Lu2AuO2Br3 [P21/m] by r²SCAN => volume 22 Å³ per atom
LuYAg₂S₄ [Imm2] by r2SCAN+rVV10 => volume 21 Å³ per atom
Ba₂ZnSb₂ [Ibam] by PBE => volume 36 Å³ per atom; vs measured: volume 35.37 Å³/atom (200 K, diffraction)
B1 CaSe by PBEsol => volume 25 Å³ per atom
Cs2Ca2O3 [P21/c] by r2SCAN+rVV10 => volume 22 Å³ per atom
Al3InSb4 [P-43m] by LDA => volume 30 Å³ per atom
TlP2ON3 [Ima2] by r²SCAN => volume 13 Å³ per atom
WSiC2 [P-4m2] by PET-OMAD-S (machine-learned potential) => volume 12 Å³ per atom
ThNbB4 [P6/mmm] by PBEsol => volume 11 Å³ per atom
BaTi(BO₃)₂ [R3̄m] by r²SCAN => volume 12 Å³ per atom; vs measured: BaTi(BO3)2 (R-3): volume 11.92 Å³/atom (diffraction)
MgBe₂N₂ [P3̄m1], +1% uniaxial strain along [0001] by PET-MAD-S 1.6 (machine-learned potential) => volume 8 Å³ per atom; vs measured: unstrained MgBe2N2 (P-3m1): volume 7.70 Å³/atom (diffraction)
CrTi₂Te₄ [C2/m] by r²SCAN => volume 25 Å³ per atom
ZrCl₂ [Fm3̄m] by PET-OMat-S (machine-learned potential) => volume 22 Å³ per atom; vs measured: ZrCl2 (R3m): volume 21.33 Å³/atom (diffraction)
GaAl₂P₂As [P3m1] by PET-MAD-S 1.6 (machine-learned potential) => volume 21 Å³ per atom
ordered MgTe₀.₅Se₀.₅ [P4̄m2] by PBE => volume 31 Å³ per atom
beta-LiAl [Fd-3m], +1% biaxial strain in the (001) plane by PBEsol => volume 16 Å³ per atom
Sr₂Ca₂Mg₇N₈ [P3m1] by r²SCAN => volume 14 Å³ per atom
AgFe₃Cr₂S₈ [Imm2] by r²SCAN => volume 18 Å³ per atom
Li₇Pb₂ [P3̄m1] by r²SCAN => volume 18 Å³ per atom; vs measured: volume 18.66 Å³/atom (diffraction)
ScTiN₂ [P6₃/mmc] by r²SCAN => volume 10 Å³ per atom
cubic CdS [F4̄3m] by PET-OMat-S (machine-learned potential) => volume 26 Å³ per atom; vs measured: volume 24.81 Å³/atom (diffraction)
Li₄Cr₂H₁₃ [P1] by r²SCAN => volume 8 Å³ per atom
Ca5Ni2B4N6 [C2], no spin by PBE => volume 13 Å³ per atom
Ta₃Ni₄Ga₅ [P4̄3m] by r2SCAN+rVV10 => volume 15 Å³ per atom
Li5Yb2BiSb2 [I4mm] by r2SCAN+rVV10 => volume 22 Å³ per atom
Zr₂Ni₂In [P4/mbm] by PBEsol => volume 17 Å³ per atom
cristobalite-type BPO4 [I-4] by r²SCAN => volume 11 Å³ per atom; vs measured: volume 10.38 Å³/atom (diffraction)
Tl3SbTe3 [R3m] by r2SCAN+rVV10 => volume 35 Å³ per atom
CsRbAu2 [P-62m] by PBE => volume 46 Å³ per atom
2H-SiC [P63mc], +1% biaxial strain in the (0001) plane by GFN1-xTB (tight binding) => volume 12 Å³ per atom; vs measured: unstrained SiC (P63mc): volume 10.34 Å³/atom (diffraction)
γ-MgH₂ [Pbcn] by PBEsol => volume 10 Å³ per atom; vs measured: MgH2 (P42/mnm): volume 10.27 Å³/atom (diffraction)
PdS [P4₂/mmc] by r²SCAN => volume 19 Å³ per atom; vs measured: PdS (P42/m): volume 17.07 Å³/atom (diffraction)